Computed values

We ran r2SCAN, harmonic on Al2SrSb2O7 in R32, No. 155 and found that its r2SCAN ratio of the top to the bottom of the first phonon gap (1 if gapless) is 1.15, its zero-point energy E_ZP from r2SCAN phonons is 70.6 meV atom⁻¹ and its r²SCAN-calculated S_vib at 298 K is 257 J/(mol K).
When Al11FeLa in C2/m, No. 12 is calculated with r2SCAN meta-GGA, the E above hull is 31 meV atom⁻¹, the cohesive energy (E_coh) is 3.89 eV per atom, the electronic DOS g(E_F) is 0.40 per eV per atom, the unenhanced Sommerfeld coefficient γ is 12.1 mJ/(mol K²) and the density is 3.71 g/cc.
We ran r2SCAN, harmonic on Ti9O2N4 in P-3c1, No. 165 and found that its r²SCAN-calculated S_vib at 298 K is 246 J/(mol K), its highest q = 0 phonon frequency from the analytic part of the r2SCAN dynamical matrix is 636 cm⁻¹, its largest imaginary phonon frequency (r2SCAN, given as negative, 0 if none) is 0 cm⁻¹, its lowest zone-center optical phonon frequency from r2SCAN (imaginary modes shown as negative) is 111 cm⁻¹, its ⟨ω_ph⟩ (r2SCAN) is 366 cm⁻¹ and its zero-point energy E_ZP from r2SCAN phonons is 68.1 meV atom⁻¹.
When PtPd4La2Ge3 in P-4m2, No. 115 is calculated with r2SCAN meta-GGA, the E above hull is 91 meV atom⁻¹, the cohesive energy (E_coh) is 4.99 eV per atom, the electronic DOS g(E_F) is 0.55 per eV per atom, the unenhanced Sommerfeld coefficient γ is 13.0 mJ/(mol K²), the density is 9.48 g/cc and the formation enthalpy with spin-orbit coupling is -0.820 eV per atom.
When In4NbMg2 in I4/mmm, No. 139 is calculated with r2SCAN meta-GGA, the E above hull is 46 meV atom⁻¹, the cohesive energy (E_coh) is 2.87 eV per atom, the electronic DOS g(E_F) is 0.46 per eV per atom, the unenhanced Sommerfeld coefficient γ is 7.56 mJ/(mol K²) and the density is 6.29 g/cc.
We ran r2SCAN meta-GGA on orthorhombic ZnSiN2 in Pna2_1, No. 33 and found that its constant-volume heat capacity at 50 K is 6.0 J/(mol K), its constant-volume heat capacity at 100 K is 20.4 J/(mol K), its constant-volume heat capacity at 200 K is 44.8 J/(mol K), its constant-volume heat capacity at 298 K is 62.8 J/(mol K), its constant-volume heat capacity at 600 K is 86.4 J/(mol K) and its constant-volume heat capacity at 1000 K is 94.4 J/(mol K).
When VW3Se8 in P-6m2, No. 187 is calculated with PBEsol+DMFT, the γ_el is 14.62 mJ/(mol K²).
When IrRuMnGe in F-43m, No. 216 is calculated with r2SCAN meta-GGA, the E above hull is 19 meV atom⁻¹, the cohesive energy (E_coh) is 5.49 eV per atom, the electronic DOS g(E_F) is 0.34 per eV per atom, the unenhanced Sommerfeld coefficient γ is 3.20 mJ/(mol K²), the density is 12.79 g/cc and the formation enthalpy with spin-orbit coupling is -0.347 eV per atom.
When laitakarite (Bi4Se3) is calculated with r2SCAN+rVV10, the constant-volume heat capacity at 50 K is 102.2 J/(mol K), the constant-volume heat capacity at 100 K is 149.1 J/(mol K), the constant-volume heat capacity at 200 K is 167.3 J/(mol K), the constant-volume heat capacity at 298 K is 171.5 J/(mol K), the constant-volume heat capacity at 600 K is 173.6 J/(mol K) and the constant-volume heat capacity at 1000 K is 174.3 J/(mol K).
We ran ab initio molecular dynamics (r2SCAN, at a learned potential's melting point) on ZnHf5Sb3 in P6_3/mcm, No. 193 and found that its latent heat of melting from ab initio MD is 263.7 kJ/mol, its (V_liquid − V_solid)/V_solid at T_m is 11.7 %, its solid-phase volume V_s at the calculated T_m (AIMD) is 21.59 A^3/atom, its mass density of the liquid phase from first-principles molecular dynamics at the computed melting point is 10.13 g/cc, its average atomic diffusion coefficient in the melt at the calculated melting point (AIMD) is 0.5 10⁻⁵ cm²/s and its liquid-phase Fermi-level DOS from first-principles molecular dynamics at the computed melting point is 0.73 per eV and atom.
We ran r2SCAN meta-GGA on Nb6InTe3Se5 in P-6, No. 174 and found that its E above hull is 21 meV atom⁻¹, its cohesive energy (E_coh) is 4.81 eV per atom, its electronic DOS g(E_F) is 0.28 per eV per atom, its unenhanced Sommerfeld coefficient γ is 9.9 mJ/(mol K²), its density is 7.33 g/cc and its formation enthalpy with spin-orbit coupling is -0.777 eV per atom.
We ran r2SCAN meta-GGA on Zn2Cu2Ni3 in C2/m, No. 12 and found that its E above hull is 71 meV atom⁻¹, its cohesive energy (E_coh) is 3.60 eV per atom, its electronic DOS g(E_F) is 0.62 per eV per atom, its unenhanced Sommerfeld coefficient γ is 10.22 mJ/(mol K²) and its density is 9.02 g/cc.
We ran r2SCAN meta-GGA on LaCuS2 in P21/c and found that its constant-volume heat capacity at 50 K is 30.4 J/(mol K), its constant-volume heat capacity at 100 K is 62.0 J/(mol K), its constant-volume heat capacity at 200 K is 86.8 J/(mol K), its constant-volume heat capacity at 298 K is 93.2 J/(mol K), its constant-volume heat capacity at 600 K is 98.0 J/(mol K) and its constant-volume heat capacity at 1000 K is 99.2 J/(mol K).
When Pt3Co in Pm-3m, No. 221 (uniaxial strain ε = +0.5% along [001]) is calculated with PBEsol+DMFT, the γ_el is 76.64 mJ/(mol K²).
When FeNi9Ga2 in P4/mmm is calculated with r2SCAN meta-GGA, the E above hull is 0.0 meV atom⁻¹, the cohesive energy (E_coh) is 4.58 eV per atom, the electronic DOS g(E_F) is 0.46 per eV per atom, the unenhanced Sommerfeld coefficient γ is 13.1 mJ/(mol K²) and the density is 9.10 g/cc.
We ran PBEsol+DMFT on RhW4 in R-3m, No. 166 (in the unit cell of Nb4Rh) and found that its γ_el is 16.655 mJ/(mol K²).
We ran r2SCAN meta-GGA on Ti6CO2N3 in C2/m, No. 12 and found that its E above hull is 14 meV atom⁻¹, its cohesive energy (E_coh) is 6.73 eV per atom, its electronic DOS g(E_F) is 0.45 per eV per atom, its unenhanced Sommerfeld coefficient γ is 12.8 mJ/(mol K²) and its density is 5.32 g/cc.
We ran r2SCAN+rVV10 on Bi2PtSr6 in P-62m, No. 189 and found that its E above hull is 80 meV atom⁻¹, its cohesive energy (E_coh) is 3.35 eV per atom, its electronic DOS g(E_F) is 0.34 per eV per atom, its unenhanced Sommerfeld coefficient γ is 7.29 mJ/(mol K²), its density is 5.85 g/cc and its formation enthalpy with spin-orbit coupling is -0.783 eV per atom.
We ran r2SCAN meta-GGA on Pd2CaP2 in P4/nmm, No. 129 and found that its E above hull is 94 meV atom⁻¹, its cohesive energy (E_coh) is 4.24 eV per atom, its electronic DOS g(E_F) is 0.40 per eV per atom, its unenhanced Sommerfeld coefficient γ is 4.70 mJ/(mol K²) and its density is 6.07 g/cc. In experiments on Pd2CaP2 (I4/mmm), the Sommerfeld coefficient is 6.2 mJ/(mol K²) (by low-temperature heat capacity, on a single crystal).
When Zn3Ir4Si in I4/mmm, No. 139 is calculated with r2SCAN meta-GGA, the E above hull is 4 meV atom⁻¹, the cohesive energy (E_coh) is 5.10 eV per atom, the electronic DOS g(E_F) is 0.23 per eV per atom, the unenhanced Sommerfeld coefficient γ is 4.32 mJ/(mol K²), the density is 15.53 g/cc and the formation enthalpy with spin-orbit coupling is -0.375 eV per atom.
When AlGaO3 in Pna2_1, No. 33 is calculated with r2SCAN meta-GGA, the entropy of lattice vibrations at 50 K is 2.5 J/(mol K), the entropy of lattice vibrations at 100 K is 12.5 J/(mol K), the entropy of lattice vibrations at 200 K is 42.0 J/(mol K), the entropy of lattice vibrations at 298 K is 71.5 J/(mol K), the entropy of lattice vibrations at 600 K is 142.0 J/(mol K) and the entropy of lattice vibrations at 1000 K is 201.5 J/(mol K).
When Ag2CuPd in P4/mmm, No. 123 is calculated with r2SCAN meta-GGA, the E above hull is 70 meV atom⁻¹, the cohesive energy (E_coh) is 3.45 eV per atom, the electronic DOS g(E_F) is 0.33 per eV per atom, the unenhanced Sommerfeld coefficient γ is 3.08 mJ/(mol K²) and the density is 10.5 g/cc.
We ran PBEsol+DMFT on Sc2TiN in Immm (on the lattice of Sc2ZrN) and found that its γ_el is 11.408 mJ/(mol K²).
We ran PBEsol+DMFT on Mo3VSe3Te5 in P3m1 and found that its γ_el is 22.25 mJ/(mol K²).
We ran r2SCAN meta-GGA on CuRu4V3 in R-3m, No. 166 and found that its E above hull is 0.0 meV atom⁻¹, its cohesive energy (E_coh) is 5.68 eV per atom, its electronic DOS g(E_F) is 0.29 per eV per atom, its unenhanced Sommerfeld coefficient γ is 5.36 mJ/(mol K²) and its density is 9.81 g/cc.
We ran PBEsol+DMFT on 1T-PdSe2 in P-3m1 and found that its γ_el is 2.976 mJ/(mol K²).
We ran PBEsol+DMFT on PtRhV2 in P4/mmm, No. 123 and found that its γ_el is 11.940 mJ/(mol K²).
When Zn9Au3Y2 in Cmcm, No. 63 is calculated with r2SCAN meta-GGA, the E above hull is 19 meV atom⁻¹, the cohesive energy (E_coh) is 2.69 eV per atom, the electronic DOS g(E_F) is 0.43 per eV per atom, the unenhanced Sommerfeld coefficient γ is 14.0 mJ/(mol K²), the density is 9.53 g/cc and the formation enthalpy with spin-orbit coupling is -0.441 eV per atom.
When AlFe4 in I4/m, No. 87 is calculated with PBEsol+DMFT, the γ_el is 87.85 mJ/(mol K²).
We ran r2SCAN meta-GGA on Ca4Au3Ge in I4/mmm and found that its E above hull is 50 meV atom⁻¹, its cohesive energy (E_coh) is 3.59 eV per atom, its electronic DOS g(E_F) is 0.43 per eV per atom, its unenhanced Sommerfeld coefficient γ is 8.16 mJ/(mol K²), its density is 7.25 g/cc and its formation enthalpy with spin-orbit coupling is -0.775 eV per atom.
When Cu3Sn with 12/30 of the Cu sublattice occupied by Au and 1/10 of the Sn sublattice by Ga is calculated with r2SCAN meta-GGA (remark: it fails the test of stability), the reaction volume change ΔV/V_0 (elements → compound) is -6.19 %, the formation enthalpy is -0.0324 eV/atom and the E_hull (compound itself excluded from the hull) is 0.0764 eV/atom.
We ran r2SCAN meta-GGA on AuSc4PSe2 in P2/m, No. 10 and found that its E above hull is 95 meV atom⁻¹, its cohesive energy (E_coh) is 5.01 eV per atom, its electronic DOS g(E_F) is 0.55 per eV per atom, its unenhanced Sommerfeld coefficient γ is 10.32 mJ/(mol K²), its density is 5.77 g/cc and its formation enthalpy with spin-orbit coupling is -1.527 eV per atom.